According to MACE-MPA-0+D3(BJ) (machine-learned potential), NaCd2InSe3S [Cm] has a bulk modulus of 40 GPa.
At the PET-MAD, Reuss's bound at 300 K, on a structure that the potential relaxed and DFT didn't level, vanadium [Im-3m] shows a bulk modulus of 126 GPa. Experiment gives it a bulk modulus of 155.57 GPa (cubic, 298 K).
According to BEEF-vdW, Reuss's bound, as under hydrostatic pressure, zircon-type LuPO4 [I41/amd] has a bulk modulus of 128 GPa. Experimentally, LuPO4 (I41/amd) has a bulk modulus of 169.3 GPa (Hill average of elastic constants measured by Brillouin scattering).
At the DFT-r2SCAN level, Nb11Ru [Immm] shows a bulk modulus of 186 GPa.
According to r2SCAN+rVV10, Sr2LaSbS2 [P-3m1] has a bulk modulus of 44 GPa.
According to r2SCAN+rVV10, indium phosphide has a bulk modulus of 71 GPa. In the lab, it shows a bulk modulus of 71.1 GPa (zincblende, 300 K, derived from measured elastic constants, ultrasonic wave velocity).
At the DFT-r2SCAN level, MnRh5Ir2 [I4/mmm] shows a bulk modulus of 262 GPa.
According to r2SCAN+U, Zn2MnSbO6 [P1] has a bulk modulus of 177 GPa.
According to DFT-r2SCAN, tangeite CaCuVO4(OH) has a bulk modulus of 87 GPa.
At the DFT-r2SCAN level, Cu3Nb2O8 [P-1] shows a bulk modulus of 118 GPa.
At the r2SCAN+rVV10 level, LaLuAl4 [F-43m] shows a bulk modulus of 78 GPa.
At the DFT-r2SCAN level, BaMg2Ir2 [I4/mmm] shows a bulk modulus of 75 GPa.
At the DFT-PBEsol level, Hf2ZrWN4 [Pmm2] shows a bulk modulus of 300 GPa.
According to DFT-r2SCAN, AuTi15O32 [P-1] has a bulk modulus of 199 GPa.
According to PBE+U, cobalt triantimonide [Im-3] has a bulk modulus of 83 GPa. When it is measured, the bulk modulus is 82 GPa (skutterudite, 298 K, 95% dense).
According to PET-MAD-S 1.6 (machine-learned potential), In4SbP3 [Cm] has a bulk modulus of 58 GPa.
At the DFT-r2SCAN level, Zr5CuSb3 [P63/mcm] shows a bulk modulus of 124 GPa.
At the DFT-r2SCAN level, Ni6Si2P [P-62m] shows a bulk modulus of 213 GPa.
According to r2SCAN+U, Ag2Ru2O7 [Fd-3m] has a bulk modulus of 172 GPa.
At the r2SCAN+rVV10 level, PtGe2Te2Se2 [C2/m] shows a bulk modulus of 36 GPa.
At the DFT-PBEsol level, PtCd3 [P4/mmm] shows a bulk modulus of 92 GPa.
According to optB88-vdW, BaHN [I4mm] has a bulk modulus of 49 GPa.
At the DFT-r2SCAN level, Ca2NbN3 [C2/c] shows a bulk modulus of 122 GPa.
According to r2SCAN+rVV10, Ag3VSeS3 [R3m] has a bulk modulus of 26 GPa.